Simulation summary

Task: estimate the HSE06 result for hexagonal Ba₅Au(PO₄)₃ in P6₃/m (temperature: 300).
Answer: HSE06 lattice thermal conductivity κ_lat in the c direction at 300 K from the phonon Boltzmann equation 0.71 W m-1 K-1

Task: estimate the r²SCAN result for tetragonal Sr₂PdPt₃As₄ in P4̄m2.
Answer: Fermi-level density of states 0.59 per eV per atom

Task: estimate the r²SCAN result for orthorhombic Zr₄IrN₂ in Cmcm.
Answer: EFG V_zz (N) 0.39 ×10²¹ V/m², N-site field-gradient asymmetry parameter 0.76, magnitude of C_Q(N) 0.193 MHz and frequency of the uppermost N NQR line 0.182 MHz

Task: estimate the r²SCAN result for tetragonal Y₂MnPt₃Ge₄ in P4̄m2.
Answer: Fermi-level density of states 0.28 per eV per atom

Q: What does r²SCAN give for L12 Pt₃Ag (-0.5% uniaxial strain along [110])?
A: The mean atomic volume is 15.6 Å3/atom.
Measurements on unstrained Pt3Ag (Pm-3m) find a volume of 14.83 Å³/atom (diffraction).

Task: estimate the r2SCAN+rVV10 shifted to the HSE06 gap result for monoclinic Cs₂Sr₃I₈ in C2/m.
Answer: long-wavelength refractive index 1.75, optical dielectric constant 3.05, refractive index at 589 nm 1.79, double refraction at long wavelengths 0.004, 589 nm birefringence 0.004 and Abbe's number 26

Task: estimate the r²SCAN result for tetragonal Ti₅AuIn₂ in I4/mmm.
Answer: largest spin magnetic moment in an atom-centered sphere 0.94 μB

Task: estimate the r2SCAN+U result for orthorhombic BaCe₂O₄ in Pnma.
Answer: elastic constant C44 48.7 GPa, elastic constant C55 41.9 GPa and elastic constant C66 40.6 GPa

Q: What does GGA-PBEsol give for BeMg3Te4 in Cm?
A: The ε(0) is 8.5.

Q: What does r2SCAN shifted to the HSE06 gap give for trigonal CaIrAsO₆ in P3̄1c?
A: The long-wavelength refractive index is 2.83, the optical dielectric constant is 7.98, the double refraction at long wavelengths is 1.060, the 589 nm birefringence is 1.752 and the photon energy hν at the 1 per micron onset of direct absorption is 1.43 eV.

Q: What does r2SCAN+rVV10 give for monoclinic C₁₅H₁₂N₂O₃ in P2₁?
A: The electron effective mass m* is 7.70 m0.

Q: What does vdW-DF2 give for orthorhombic CsCeCdSe₃ in Cmcm?
A: The spin magnetic moment μ_S on the cerium atom is 1.02 μB.